Calculated properties

| formula | space group | case | method | remark | result | measured |
|---|---|---|---|---|---|---|
| rhombohedral Cl6 Cu1 Li1 Pb2 | R3 | - | DFT-PBEsol | - | heat of formation -1.1 eV/atom | - |
| Tb<sub>3</sub>CuSnS<sub>7</sub> | P6<sub>3</sub> | terbium antisite on the tin site, in the growth that favours it most | r²SCAN with HSE06 band edges | further charges may be stable | formation energy (charge 0, Fermi level at VBM) 2.29 eV; formation energy (charge -1, Fermi level at VBM) 2.69 eV | - |
| monoclinic Fe1 O12 P3 Sr2 | C2/c | - | r²SCAN+U | - | shear modulus 38.8 GPa; tensile modulus 97.1 GPa; Poisson's ratio 0.25; volumetric mass density 3.71 g/cm3; modulus of hydrostatic compression 61.8 GPa; universal anisotropic index 0.69 | - |
| orthorhombic C1 N1 | Pnnm | at 600 K | DFT-r2SCAN | - | a-axis lattice thermal conductivity of a single 100 nm grain 68 W/m·K; κ_L along b in a single 100 nm grain 54 W/m·K; phonon thermal conductivity in the c direction inside one 100 nm grain 160 W/m·K | - |
| triclinic C1 Ge1 O7 Y2 | P-1 | - | DFT-r2SCAN | - | rms displacement of C along the a axis at 298 K 0.075 Å; rms displacement of C along the b axis at 298 K 0.075 Å; √⟨u_c²⟩ of C at 298 K 0.076 Å; rms displacement of O along the a axis at 298 K 0.085 Å; rms displacement of O along the b axis at 298 K 0.090 Å; √⟨u_c²⟩ of O at 298 K 0.091 Å | - |
| LaS (100) on top of NbIr (101) | - | - | r²SCAN+rVV10 | - | interfacial work of separation 1.91 J m-2; shortest nearest-neighbor distance across the interface 2.76 Å; junction contact potential -2.33 eV | - |
| monoclinic Hg3 Se2 Te1 | Cc | - | HSE06+D3 | - | net spin moment 0.0 μB per atom | - |
| orthorhombic Bi1 O5 Ra2 Rb1 | Immm | - | DFT-HSE06 | - | calculated energy band gap 2.6 eV | - |
| silicon germanium aluminum oxide glass (Ge/(Si+Ge+Al) = 0.34, Al/(Si+Ge+Al) = 0.14) | - | - | r²SCAN with HSE06's shift | a learned potential made the glass | calculated Tauc gap 5.448 eV; refractive index n at λ = 633 nm 1.544 | - |
| orthorhombic B1 Ni1 | P2_12_12_1 | - | DFT-r2SCAN | - | 3d-projected local density of states at the Fermi level per eV per nickel atom 0.54; 2p-projected local density of states at the Fermi level per eV per boron atom 0.24 | - |
| tetragonal Ag2 Cu2 S4 Ti1 | I-42m | - | DFT-r2SCAN | without LO-TO splitting | highest optical phonon frequency at Γ 426 cm⁻¹ | - |
| triclinic C13H13F3O2 | P-1 | - | r²SCAN+rVV10 | - | Pugh's ratio B/G 1.94; compressional wave velocity 3.67 km/s; shear sound velocity 2.03 km/s; average sound speed v_avg 2.26 km/s; Debye temperature θ_D 325 K; κ_ph,min 1.0 W/m·K | - |
| monazite-type CaSO4 | P21/c | - | DFT-r2SCAN | without LO-TO splitting | highest optical phonon frequency at Γ 1181 cm⁻¹ | CaSO4 (Cmcm): highest zone-centre phonon = 1160 cm⁻¹ (Raman) |
| tetragonal LaC2 | - | - | SCAN | - | heat of formation -0.3 eV/atom | formation enthalpy = -17 kcal/mol (298 K) |
| orthorhombic Ag1 Cd2 Ga1 S4 | Pmn2_1 | Ni substituting for Ga (Ni_Ga), 1 in 4 | DFT-PBEsol | - | total magnetization of the cell 2.996 μ_B; highest spin moment of any atom 1.322 μ_B | - |
| Pt (100) on top of zinc-blende BN (110) | - | - | r²SCAN+rVV10 | this method failed a lab check: work of separation | interfacial work of separation 1.99 J m-2 | - |